First-principles data

r²SCAN gives ScTiIr2 (space group No. 123) a shortest Ti–Ir bond length of 2.66 angstrom and a shortest Sc–Ir bond length of 2.84 angstrom. r²SCAN gives Ta2WMoN4 (space group Amm2) a volume of 10.5 Å³/atom. HISS gives a Fe3AlGe(10-11) slab (space group No. 166) (8.4-Å-thick slab) a computed VBM–CBM gap of 0.00 eV. r²SCAN gives amorphous MoWNiSi (atomic ratio Mo:W:Ni:Si = 38:18:13:31) (remark: a learned potential made the glass) a harmonic specific heat at 500 K of 0.279 J/g·K and a harmonic specific heat at 600 K of 0.282 J/g·K. r²SCAN+rVV10 gives CdV2O2F8 (space group No. 2) a shortest V–O bond length of 1.55 angstrom, a shortest V–F bond length of 1.81 angstrom and a shortest Cd–F bond length of 2.23 angstrom. r²SCAN gives MgNbVO6 (space group No. 102) (remark: has imaginary modes) an ε_∞ of 7.17, a RI of 2.68, an optical birefringence of 0.011, a below-gap reflectance of 0.208, a high-frequency polarizability α_∞ of 15.4 Å³ per formula unit and a highest infrared-active longitudinal optical mode frequency of 848 1/cm. r²SCAN predicts that ordered Ba1.5Ca0.5PN3 (space group No. 164) has a volume of 18.5 Å³/atom. r²SCAN+rVV10 gives AgSb6Te10 (space group No. 166) a N(E_F) with SOC of 0.28 per eV per atom. r²SCAN predicts that Cu2ZrO3 (space group No. 2) has a highest magnetic moment on any atom of 0.60 μB, a magnetisation μ_0M of 0.00 T, a magnitude of the spin polarisation of the Fermi-level density of states of 0.00 % and a ferromagnetic stabilization energy relative to the lowest competing magnetic order of -24 meV per magnetic atom. r²SCAN gives ordered La2Sn0.5Ge0.5 (space group No. 11) a volume of 31.7 Å³/atom. r²SCAN+rVV10 gives CuMnInTe3 (space group No. 8) an In 5p orbital occupancy per atom of 1.7, a Te 5s orbital occupancy per atom of 1.7, a mean energy of the filled tellurium 5s states measured from the valence band edge of -11.42 eV, a Te 5p orbital occupancy per atom of 4.6 and a mean energy of the filled tellurium 5p states measured from the valence band edge of -2.95 eV. r²SCAN+rVV10 gives PaPo2 (space group No. 71) a total magnetic moment per atom of 0.00 μB/atom. r²SCAN predicts that Cu12Ge3Si (space group P4/mmm) has a plasma energy of 7.84 eV, a root mean square (RMS) electron velocity on the Fermi surface of 9.79 ×10⁵ m/s, a bulk resistivity × electron mean free path of 8.11 ×10⁻¹⁶ Ω m², a lowest Drude plasma frequency of 7.75 eV, a highest plasma frequency ω_p in any direction of 7.89 eV and a product of bulk resistivity and mean free path (ρ_0λ) along the optimal axis of 7.94 ×10⁻¹⁶ Ω m². rVV10 predicts that CaC2-type CeC2 has a volume of 15.4 Å³/atom. In the lab, it shows a volume of 16.21 Å³/atom (diffraction). r²SCAN gives Ca2TeO5 (space group C2/c) (at 300 K) a phonon frequency below which 50% of the heat is carried for a grain size of 100 nm of 83 1/cm and a phonon frequency below which 90% of the heat is carried for a grain size of 100 nm of 317 1/cm.